Zr2Ni2Sn [Cmmm], under biaxial strain of +1.5% in the (010) plane
functional: PBEsol+DMFT
electronic heat capacity coefficient γ: 8.185 mJ/(mol K²)

Mn2Fe3Al4 [P-3m1]
functional: PBEsol+DMFT
electronic heat capacity coefficient γ: 96.57 mJ/(mol K²)

CaPd2Au4 [I4/mmm]
functional: PBEsol+DMFT
electronic heat capacity coefficient γ: 5.313 mJ/(mol K²)

WCoP [P-62m]
functional: PBEsol+DMFT
electronic heat capacity coefficient γ: 6.006 mJ/(mol K²)

TiTa2S2Se4 [P3m1]
functional: PBEsol+DMFT
electronic heat capacity coefficient γ: 13.149 mJ/(mol K²)

chromium aluminium carbide (Cr2AlC) [C2/m]
functional: PBEsol+DMFT
electronic heat capacity coefficient γ: 21.992 mJ/(mol K²)
experiment: Cr2AlC (P63/mmc): Sommerfeld coefficient = 17.16 mJ/(mol K²) (on a polycrystal)

TiSnTaSe6 [P3m1]
functional: PBEsol+DMFT
electronic heat capacity coefficient γ: 8.361 mJ/(mol K²)

MoPAs [Cmc2_1]
functional: PBEsol+DMFT
electronic heat capacity coefficient γ: 1.410 mJ/(mol K²)

Zr5NbPt2 [P-4m2]
functional: PBEsol+DMFT
electronic heat capacity coefficient γ: 18.048 mJ/(mol K²)

WMoCo [P3m1]
functional: PBEsol+DMFT
electronic heat capacity coefficient γ: 15.306 mJ/(mol K²)

Ca2NbO4 [I4/mmm]
functional: PBEsol+DMFT
electronic heat capacity coefficient γ: 10.850 mJ/(mol K²)

Zr2Nb4FeAs2 [Amm2]
functional: PBEsol+DMFT
electronic heat capacity coefficient γ: 10.503 mJ/(mol K²)

YCoIn5 [P4/mmm], +1.6% [001] uniaxial strain
functional: PBEsol+DMFT
electronic heat capacity coefficient γ: 7.105 mJ/(mol K²)

VCo3 [I4/mmm]
functional: PBEsol+DMFT
electronic heat capacity coefficient γ: 28.700 mJ/(mol K²)

WNi3 [P63/mmc]
functional: PBEsol+DMFT
electronic heat capacity coefficient γ: 9.796 mJ/(mol K²)

HfCoPdIn [P4/nmm]
functional: PBEsol+DMFT
electronic heat capacity coefficient γ: 14.348 mJ/(mol K²)

TiAu5Zn4 [P4/mmm]
functional: PBEsol+DMFT
electronic heat capacity coefficient γ: 16.07 mJ/(mol K²)

Co3Cu [P-6m2]
functional: PBEsol+DMFT
electronic heat capacity coefficient γ: 56.92 mJ/(mol K²)

ScRuCo2C [P4/mmm]
functional: PBEsol+DMFT
electronic heat capacity coefficient γ: 16.075 mJ/(mol K²)

YNi2Ga [P6_3/mmc]
functional: PBEsol+DMFT
electronic heat capacity coefficient γ: 5.960 mJ/(mol K²)

Hf5TaVC3 [P3m1], at 1.5 GPa
functional: PBEsol+DMFT
electronic heat capacity coefficient γ: 36.04 mJ/(mol K²)

VRuCuZn [F-43m]
functional: PBEsol+DMFT
electronic heat capacity coefficient γ: 16.572 mJ/(mol K²)

VPtSe3Te [C2/m]
functional: PBEsol+DMFT
electronic heat capacity coefficient γ: 36.396 mJ/(mol K²)

Ca2Rh3Pt [R-3m], under 7.5 GPa pressure
functional: PBEsol+DMFT
electronic heat capacity coefficient γ: 11.088 mJ/(mol K²)